DFT results

1. NaSr3RuO6 in R-3c: r²SCAN vibrational entropy (50 K) 14 J/(mol K), vibrational entropy (100 K) 62 J/(mol K), vibrational entropy (200 K) 164 J/(mol K), vibrational entropy (298 K) 248 J/(mol K), vibrational entropy (600 K) 420 J/(mol K), vibrational entropy (1000 K) 556 J/(mol K)
2. HfRhCoGa in F-43m, +3.6% shear strain between [110] and [001]: PBEsol+DMFT electronic heat capacity coefficient γ 20.540 mJ/(mol K²)
3. AgCo4 in I4/m, on the lattice of RhCo4: PBEsol+DMFT electronic heat capacity coefficient γ 81.85 mJ/(mol K²)
4. AgBiIn4S8 in R3m: r²SCAN isochoric heat capacity (50 K) 109 J/(mol K), isochoric heat capacity (100 K) 211 J/(mol K), isochoric heat capacity (200 K) 300 J/(mol K), isochoric heat capacity (298 K) 325 J/(mol K), isochoric heat capacity (600 K) 343 J/(mol K), isochoric heat capacity (1000 K) 347 J/(mol K)
5. LiBaPO4 in P31c: r²SCAN vibrational entropy (50 K) 14.7 J/(mol K), vibrational entropy (100 K) 44.1 J/(mol K), vibrational entropy (200 K) 97.3 J/(mol K), vibrational entropy (298 K) 140.0 J/(mol K), vibrational entropy (600 K) 236.6 J/(mol K), vibrational entropy (1000 K) 318.5 J/(mol K)
6. Y3Ag2Ga in P-3m1: r²SCAN energy above hull 23 meV/atom, cohesive energy 3.94 eV/atom, states at Fermi level 0.69 per eV per atom, unenhanced Sommerfeld coefficient 9.84 mJ/(mol K²), density 6.48 g/cm³
7. Ti4AlC2O in P-6m2: PBEsol+DMFT electronic heat capacity coefficient γ 8.888 mJ/(mol K²)
8. C54-TiSi2: PBEsol+DMFT electronic heat capacity coefficient γ 2.901 mJ/(mol K²); vs experiment: Sommerfeld coefficient 3.36 mJ/(mol K²) (from 1.6 to 22 K, from the heat capacity, on a single crystal)
9. TiV2O4 in Fd-3m: r2SCAN+U isochoric heat capacity (50 K) 10.5 J/(mol K), isochoric heat capacity (100 K) 44.1 J/(mol K), isochoric heat capacity (200 K) 102.2 J/(mol K), isochoric heat capacity (298 K) 132.3 J/(mol K), isochoric heat capacity (600 K) 161.7 J/(mol K), isochoric heat capacity (1000 K) 169.4 J/(mol K)
10. Sc3RuGa3Ge2 in P-62m: PBEsol+DMFT electronic heat capacity coefficient γ 6.102 mJ/(mol K²)
11. Ba3Ni2O6 in I4/mmm: PBEsol+DMFT electronic heat capacity coefficient γ 61.53 mJ/(mol K²)
12. Mg3TiRh4 in R-3m: PBEsol+DMFT electronic heat capacity coefficient γ 8.984 mJ/(mol K²)
13. NaCu2MnBr6 in C2/c: r2SCAN+U+rVV10 energy above hull 52 meV/atom, states at Fermi level 0.53 per eV per atom, unenhanced Sommerfeld coefficient 12.6 mJ/(mol K²), density 4.44 g/cm³
14. MoCo2 in Cmcm, (001) slab, slab thickness = 8.2 Å: PBEsol+DMFT electronic heat capacity coefficient γ 13.365 mJ/(mol K²)
15. Sc4Mo2Zn3C3 in C2/c: r²SCAN energy above hull 46 meV/atom, cohesive energy 5.01 eV/atom, states at Fermi level 0.48 per eV per atom, unenhanced Sommerfeld coefficient 13.4 mJ/(mol K²), density 5.46 g/cm³
16. AlP in P4_2/mnm: GGA-PBEsol lowest optical phonon at the zone centre (negative if imaginary) 42.23 cm⁻¹, mean linear thermal expansion coefficient at 300 K 2.157 10⁻⁶/K, heat capacity at constant pressure at 300 K 41.56 J/(mol K), entropy at 298.15 K 43.90 J/(mol K); vs experiment: AlP (F-43m): linear thermal expansion coefficient 4.5 10⁻⁶/K (300 K), heat capacity 42.14 J/(mol K) (300 K, handbook value), standard entropy 11.3 cal/(mol K) (298 K)